DFT results

AgMg5 (I4/mcm) by r2SCAN meta-GGA -> density 2.83 g/cm³, energy above competing phases 105 meV/atom, cohesive energy 1.89 eV/atom, states at Fermi level 0.35 per eV per atom
CeLi2N2 (P-3m1) by r2SCAN meta-GGA -> density 5.02 g/cm³, energy above competing phases -145 meV/atom, cohesive energy 4.46 eV/atom
Ca2Cs2BrCl5 (P4/m) by r2SCAN+rVV10 -> density 3.16 g/cm³, energy above competing phases 6 meV/atom, cohesive energy 4.00 eV/atom
NiRa2N2 (I4/mmm) by r2SCAN meta-GGA -> density 7.70 g/cm³, energy above competing phases -51 meV/atom, cohesive energy 3.90 eV/atom
Li4SiO4 (P-43m) by r2SCAN meta-GGA -> density 2.61 g/cm³, energy above competing phases 184 meV/atom, cohesive energy 4.85 eV/atom; vs experiment: Li4SiO4 (P21/m): density 2.33 g/cm³
NHF6 (I-42m) by r2SCAN+rVV10 -> density 2.07 g/cm³, cohesive energy 2.27 eV/atom
Co2MnF6 (Immm) by r2SCAN+rVV10 -> density 5.04 g/cm³, energy above competing phases 29 meV/atom, cohesive energy 4.53 eV/atom
RhCu2RbBr6 (P-31m) by r2SCAN+rVV10 -> density 4.35 g/cm³, energy above competing phases 95 meV/atom, cohesive energy 3.06 eV/atom
Zn2TeO3Cl2 (P2_1/m) by r2SCAN+rVV10 -> density 4.66 g/cm³, energy above competing phases 16 meV/atom, cohesive energy 3.52 eV/atom
MgCuGe (Pnma) by r2SCAN meta-GGA -> density 5.55 g/cm³, energy above competing phases 33 meV/atom, cohesive energy 3.33 eV/atom, states at Fermi level 0.31 per eV per atom
SnMoTi (Cmcm) by r2SCAN meta-GGA -> density 8.23 g/cm³, cohesive energy 4.65 eV/atom, states at Fermi level 0.734 per eV per atom
Heusler InNi2Mg by r2SCAN meta-GGA -> density 7.44 g/cm³, energy above competing phases 15 meV/atom, cohesive energy 3.54 eV/atom, states at Fermi level 0.57 per eV per atom
LuGdEuO4 (Cmc2_1) by r2SCAN meta-GGA -> density 8.95 g/cm³, energy above competing phases 39 meV/atom, cohesive energy 6.66 eV/atom
TiMgB4 (Immm) by r2SCAN meta-GGA -> density 3.56 g/cm³, energy above competing phases 74 meV/atom, cohesive energy 5.77 eV/atom, states at Fermi level 0.24 per eV per atom
SrTl2F4 (I4/mmm) by vdW-DF-cx -> density 6.88 g/cm³, energy above competing phases 12 meV/atom
RhSc2Si2 (P4/mbm) by r2SCAN meta-GGA -> density 4.99 g/cm³, energy above competing phases 20 meV/atom, cohesive energy 5.61 eV/atom, states at Fermi level 0.57 per eV per atom
NaGaBr2Cl2 (Fmm2) by r2SCAN meta-GGA -> density 2.86 g/cm³, energy above competing phases 19 meV/atom, cohesive energy 2.97 eV/atom
BiPdSrBa (F-43m) by r2SCAN+rVV10 -> density 7.03 g/cm³, energy above competing phases 247 meV/atom, cohesive energy 3.51 eV/atom, states at Fermi level 0.30 per eV per atom
Ag2PdH2 (P-3m1) by r2SCAN meta-GGA -> density 9.62 g/cm³, cohesive energy 2.89 eV/atom, states at Fermi level 0.156 per eV per atom
RhRuScSb (F-43m) by r2SCAN meta-GGA -> density 9.41 g/cm³, cohesive energy 5.28 eV/atom, states at Fermi level 0.39 per eV per atom
Ga2PdLi (Fm-3m) by DFT (PBEsol) -> density 7.462 g/cm³, mean distance to the nearest neighbour 2.634 Å, lattice constant a 6.082 Å, mean distance from the Pd site to its 8 nearest neighbours 2.634 Å; vs experiment: a = 6.055 Å (diffraction)
Rh2YB2C (I4/mmm) by r2SCAN meta-GGA -> density 7.42 g/cm³, energy above competing phases -4 meV/atom, cohesive energy 6.51 eV/atom, states at Fermi level 0.33 per eV per atom
BiMn3Sr3P3 (Fmmm) by r2SCAN meta-GGA -> density 4.90 g/cm³, cohesive energy 3.77 eV/atom
Mg2Ca3 (R-3m) by r2SCAN+rVV10 -> density 1.67 g/cm³, energy above competing phases 40 meV/atom, cohesive energy 2.09 eV/atom, states at Fermi level 0.94 per eV per atom